Computed values

PET-MAD, harmonic, at constant volume, on a structure that the potential relaxed and DFT didn't gives BrCu2Sr2 in P-6m2, hexagonal a MLIP harmonic CV(298 K) of 121.5 J/(mol K).
As measured, BeO4S (I-4) has a heat capacity of 85.8 J/(mol K) (α, tetragonal). GGA-PBEsol predicts that BeO4S in I-4, tetragonal has a lowest Γ-point phonon frequency excluding acoustic modes (imaginary reported as negative) of 170.2 1/cm, a direction-averaged CLTE at 300 K of 14.42 ppm/°C, a CTE perpendicular to c at 300 K of 24.03 ppm/°C, a linear thermal expansion coefficient parallel to the c axis at 300 K of -4.782 ppm/°C, a heat-capacity-weighted average of the mode Grüneisen parameters at 300 K of 0.631 and a Cp(300 K) of 86.52 J/(mol K).
Experiment gives LiH (Fm-3m) a linear thermal expansion coefficient of 35.2 10⁻⁶/K (NaCl type, 293 K, true coefficient, dilatometry), a heat capacity of 27.9 J/(mol K) (298.15 K) and a standard entropy of 20.6 J/(mol K) (cubic, 298 K). PET-OMAD-S (machine-learned potential) predicts that LiH in Fm-3m (remark: doubtful) has a direction-averaged CLTE at 300 K of 11.30 ppm/°C, a heat-capacity-weighted average of the mode Grüneisen parameters at 300 K of 0.453, a Cp(300 K) of 27.62 J/(mol K) and an entropy at 298.15 K of 18.784 J/(mol K).
Experiment gives AlSb (F-43m) a linear thermal expansion coefficient of 3.7 10⁻⁶/K (zincblende, 300 K), a Grüneisen parameter of 0.6 (high-temperature value, thermal expansion), a heat capacity of 46.4 J/(mol K) (298 K) and a standard entropy of 15.53 cal/(mol K) (298 K). PET-OMAD-S (machine-learned potential) predicts that AlSb in F-43m, cubic has a direction-averaged CLTE at 300 K of 2.599 ppm/°C, a heat-capacity-weighted average of the mode Grüneisen parameters at 300 K of 0.300, a Cp(300 K) of 45.50 J/(mol K) and an entropy at 298.15 K of 65.10 J/(mol K).
Measurements on Nb (Im-3m) find a linear thermal expansion coefficient of 7.1 10⁻⁶/K (bcc, 291 to 373 K), a Grüneisen parameter of 1.68, a heat capacity of 24.9 J/(mol K) and a standard entropy of 36.4 J/(mol K) (bcc, 298.15 K). GGA-PBE gives body-centered cubic Nb a direction-averaged CLTE at 300 K of 7.694 ppm/°C, a heat-capacity-weighted average of the mode Grüneisen parameters at 300 K of 1.704, a Cp(300 K) of 25.23 J/(mol K) and an entropy at 298.15 K of 36.40 J/(mol K).
PET-OMAD-S (machine-learned potential) gives L10 AgPd a direction-averaged CLTE at 300 K of 12.77 ppm/°C, a heat-capacity-weighted average of the mode Grüneisen parameters at 300 K of 2.197, a Cp(300 K) of 49.26 J/(mol K) and an entropy at 298.15 K of 74.98 J/(mol K).
PBEsol, harmonic gives SrOs2Ge2 in I4/mmm (element: Ge) a ratio of upper to lower edge frequency of the lowest phonon band gap (PBEsol, 1 if no gap) of 1.33, a ZPE (PBEsol) of 29.6 meV atom⁻¹, a PBEsol vibrational entropy S_vib at 298 K of 176.0 J/(mol K), a vibrational heat capacity at 298 K from PBEsol harmonic phonon calculations of 117.5 J/(mol K), a normalized first moment of the Ge partial phonon DOS (PBEsol) of 211 1/cm and a one-dimensional root mean square displacement of germanium atoms at 298 K (PBEsol) of 0.075 Å.
Experimentally, CrSi2 (P6222) has a standard entropy of 13.96 cal/(mol K) (298 K). GGA-PBEsol gives hexagonal CrSi2 an entropy at 298.15 K of 52.14 J/(mol K).
harmonic phonons (r2SCAN+U, with PBE+U's Born charges) gives CrF6Ni in R-3, rhombohedral a first phononic bandgap edge ratio f_upper/f_lower from r2SCAN+U (1 when there is no gap) of 1.05, a phonon zero-point energy EZP from r2SCAN with a Hubbard U correction of 59.1 meV atom⁻¹, a S_vib (298 K, r2SCAN+U) of 168.0 J/(mol K) and a phonon heat capacity at 298 K in the harmonic approximation (r2SCAN+U) of 160.8 J/(mol K).
a learned potential, harmonic, on a structure that the potential relaxed and DFT didn't predicts that CrFO4S in C2/c, monoclinic has an upper edge divided by lower edge of the lowest-frequency gap in the phonon spectrum computed with a machine-learning force field (1 without a gap) of 1.07, a zero-point energy from a machine-learned potential of 94.9 meV atom⁻¹ and a vibrational entropy at 298 K by a learned potential of 107.1 J/(mol K).
PBEsol, harmonic gives BaCaNi4P4 in P4/mmm, tetragonal a ratio of upper to lower edge frequency of the lowest phonon band gap (PBEsol, 1 if no gap) of 1.04, a ZPE (PBEsol) of 39.6 meV atom⁻¹ and a PBEsol vibrational entropy S_vib at 298 K of 287 J/(mol K).
PBEsol, harmonic, at constant volume predicts that CsMgTe3Y in Cmcm, orthorhombic (element: Cs) has a vibrational heat capacity at 298 K from PBEsol harmonic phonon calculations of 144.6 J/(mol K).
a learned potential, quasi-harmonic to first order, at constant pressure, on a structure that the potential relaxed and DFT didn't gives Ba4Pd3 in I-43d, cubic a heat capacity at constant pressure at 300 K by a learned potential of 177.1 J/(mol K).
Experimentally, HfB2 (P6/mmm) has a linear thermal expansion coefficient of 5.54 10⁻⁶/K (AlB2 type, 298 to 1273 K), a linear thermal expansion coefficient of 6.39 10⁻⁶/K (polycrystal, in the basal plane, 298 to 1023 K, high-temperature X-ray diffraction), a linear thermal expansion coefficient of 6.81 10⁻⁶/K (along c, 300 to 1000 K, X-ray diffraction) and a heat capacity of 49.45 J/(mol K) (AlB2 type). PET-OMAD-S (machine-learned potential) predicts that AlB2-type HfB2 in P6/mmm has a lowest Γ-point phonon frequency excluding acoustic modes (imaginary reported as negative) of 417.0 1/cm, a direction-averaged CLTE at 300 K of 5.080 ppm/°C, a CTE perpendicular to c at 300 K of 2.963 ppm/°C, a linear thermal expansion coefficient parallel to the c axis at 300 K of 9.316 ppm/°C, a heat-capacity-weighted average of the mode Grüneisen parameters at 300 K of 1.200 and a Cp(300 K) of 50.58 J/(mol K).
GGA-PBEsol gives rock-salt SY a direction-averaged CLTE at 300 K of 10.81 ppm/°C, a heat-capacity-weighted average of the mode Grüneisen parameters at 300 K of 1.790, a Cp(300 K) of 47.00 J/(mol K) and an entropy at 298.15 K of 59.78 J/(mol K).
a learned potential, harmonic, at constant volume, on a structure that the potential relaxed and DFT didn't predicts that Ir2KTe2 in I4/mmm, tetragonal (element: Te) has a MLIP harmonic CV(298 K) of 120.5 J/(mol K).